Computed values

[PBEsol+DMFT] HfZrTi2N4 (No. 47): γ = 9.232 mJ/(mol K²)
[r2SCAN] TaMoRh6 (No. 123): ΔE_hull = 28 meV atom⁻¹, cohesive energy E_c = 6.21 eV atom⁻¹, DOS at E_F = 0.58 per eV per atom, bare linear specific-heat coefficient γ_b = 10.88 mJ/(mol K²), calculated density = 13.04 g/cc, ΔE_f with SOC = -0.427 eV atom⁻¹
[r2SCAN, harmonic, at constant volume] B20 nickel monosilicide (NiSi): C_V(298 K) from r2SCAN harmonic phonons = 44.2 J/(mol K) [expt.: NiSi (Pnma): heat capacity = 10.9 cal/(mol K) (293 K)]
[r2SCAN] CaAg2TeSe4 (No. 74): ΔE_hull = 78 meV atom⁻¹, cohesive energy E_c = 3.09 eV atom⁻¹, DOS at E_F = 0.16 per eV per atom, bare linear specific-heat coefficient γ_b = 3.04 mJ/(mol K²), calculated density = 6.07 g/cc, ΔE_f with SOC = -0.560 eV atom⁻¹
[r2SCAN] La3In2 (P4/mbm): ΔE_hull = 45 meV atom⁻¹, cohesive energy E_c = 3.84 eV atom⁻¹, DOS at E_F = 1.03 per eV per atom, bare linear specific-heat coefficient γ_b = 12.10 mJ/(mol K²), calculated density = 6.26 g/cc
[r2SCAN] ScNi3 (No. 166): ΔE_hull = 0.0 meV atom⁻¹, cohesive energy E_c = 4.90 eV atom⁻¹, DOS at E_F = 0.81 per eV per atom, bare linear specific-heat coefficient γ_b = 7.64 mJ/(mol K²), calculated density = 7.12 g/cc
[r2SCAN+rVV10] KIrP (No. 129): ΔE_hull = 6 meV atom⁻¹, cohesive energy E_c = 4.62 eV atom⁻¹, DOS at E_F = 0.47 per eV per atom, bare linear specific-heat coefficient γ_b = 3.30 mJ/(mol K²), calculated density = 5.44 g/cc, ΔE_f with SOC = -0.580 eV atom⁻¹
[PBEsol+DMFT] Nb4Co3 (No. 191): γ = 18.942 mJ/(mol K²)
[r2SCAN] HfZr2FeCu2Al3 (No. 38): ΔE_hull = 64 meV atom⁻¹, cohesive energy E_c = 4.95 eV atom⁻¹, DOS at E_F = 0.74 per eV per atom, bare linear specific-heat coefficient γ_b = 15.66 mJ/(mol K²), calculated density = 7.07 g/cc, ΔE_f with SOC = -0.401 eV atom⁻¹
[r2SCAN] Ru4CuGa5 (No. 123): ΔE_hull = 49 meV atom⁻¹, cohesive energy E_c = 4.62 eV atom⁻¹, DOS at E_F = 0.59 per eV per atom, bare linear specific-heat coefficient γ_b = 14.0 mJ/(mol K²), calculated density = 10.09 g/cc
[r2SCAN] Sr3GeO5 (No. 130): phonon entropy at 50 K = 19.8 J/(mol K), phonon entropy at 100 K = 68.4 J/(mol K), phonon entropy at 200 K = 158.4 J/(mol K), phonon entropy at 298 K = 226.8 J/(mol K), phonon entropy at 600 K = 367.2 J/(mol K), phonon entropy at 1000 K = 477.9 J/(mol K)
[r2SCAN] La2Pd2In (Cmmm): ΔE_hull = 22 meV atom⁻¹, cohesive energy E_c = 4.57 eV atom⁻¹, DOS at E_F = 0.61 per eV per atom, bare linear specific-heat coefficient γ_b = 7.15 mJ/(mol K²), calculated density = 7.90 g/cc
[PBEsol+DMFT] Zr6NiGe2 (P-62m): γ = 22.671 mJ/(mol K²)
[r2SCAN+rVV10] chalcopyrite LiInSe2 (I-42d): phonon entropy at 50 K = 22.8 J/(mol K), phonon entropy at 100 K = 54.8 J/(mol K), phonon entropy at 200 K = 104.8 J/(mol K), phonon entropy at 298 K = 140.4 J/(mol K), phonon entropy at 600 K = 206.8 J/(mol K), phonon entropy at 1000 K = 257.2 J/(mol K) [expt.: LiInSe2 (Pna21): standard entropy = 146.6 J/(mol K) (298.15 K, adiabatic calorimetry)]
[r2SCAN+rVV10] Ba6AuAs2 (No. 12): ΔE_hull = 69 meV atom⁻¹, cohesive energy E_c = 3.46 eV atom⁻¹, DOS at E_F = 0.39 per eV per atom, bare linear specific-heat coefficient γ_b = 8.37 mJ/(mol K²), calculated density = 4.37 g/cc, ΔE_f with SOC = -0.870 eV atom⁻¹
[r2SCAN] La2SnO2 (No. 139): ΔE_hull = 0.0 meV atom⁻¹, cohesive energy E_c = 6.10 eV atom⁻¹, DOS at E_F = 0.31 per eV per atom, bare linear specific-heat coefficient γ_b = 3.60 mJ/(mol K²), calculated density = 5.95 g/cc, ΔE_f with SOC = -2.749 eV atom⁻¹